Calculated properties

* Ca2Ag3 (P-3m1): r²SCAN+SOC formation energy per atom -0.13 eV per atom
* trigonal SnReS3Se (P3m1): vdW-DF3-opt1 formation energy per atom -0.24 eV per atom
* trigonal CaPtWO6 (P312): LDA formation energy per atom -2.16 eV per atom
* rhombohedral Li2Cd(CO3)2 (R-3): r²SCAN+rVV10 formation energy per atom -1.79 eV per atom
* orthorhombic Pb15TiO17 (Pmm2): r2SCAN formation energy per atom -1.44 eV per atom
* YScPd4Zn2 (R-3m): r2SCAN formation energy per atom -0.76 eV per atom
* Ca2Mg3Cu (P63/mmc): r2SCAN formation energy per atom -0.07 eV per atom
* tetragonal La3Zn22 (I41/amd): r2SCAN formation energy per atom -0.31 eV per atom; vs measured: formation enthalpy -647.4 kJ/mol (powder, 298 K, solution calorimetry in liquid tin)
* orthorhombic MgSnCSe (Aem2): PBEsol formation energy per atom 0.15 eV per atom
* tetragonal Tl2PdCl4 (P4/mmm): r²SCAN+rVV10 formation energy per atom -1.02 eV per atom
* tetragonal LiH4WNS4 (I-4): optPBE-vdW formation energy per atom -0.63 eV per atom
* potassium rhodizonate (KC3O3): r2SCAN formation energy per atom -1.02 eV per atom
* tetragonal CePd2Al2 (P4/nmm): r2SCAN formation energy per atom -0.86 eV per atom
* tetragonal CuGa3Sb2Te2 (P-4m2): SOGGA formation energy per atom -0.14 eV per atom
* tetragonal Au8Ag (I4/mmm): PET-OMAD-S (machine-learned potential) formation energy per atom -0.02 eV per atom
* orthorhombic Ca6Zn5Si (Cmmm): r2SCAN formation energy per atom -0.27 eV per atom
* Y3Zn2Al3 (Cmcm): r2SCAN formation energy per atom -0.50 eV per atom
* orthorhombic Mg8PdCu2 (Immm): r2SCAN formation energy per atom -0.15 eV per atom
* monoclinic AuPS2 (Cm): LDA formation energy per atom -0.20 eV per atom
* cubic neptunium sesquicarbide (Np2C3) (I-43d): r2SCAN formation energy per atom -0.30 eV per atom
* hexagonal BaLaCu4 (P6/mmm): rev-vdW-DF2 formation energy per atom -0.16 eV per atom
* rhombohedral RbCd4P2Bi (R-3m): mBEEF formation energy per atom -0.22 eV per atom
* cubic TaIr7 (Fm-3m): r2SCAN formation energy per atom -0.33 eV per atom
* tetragonal Hg2AgAlS4 (I-42m): LDA formation energy per atom -0.56 eV per atom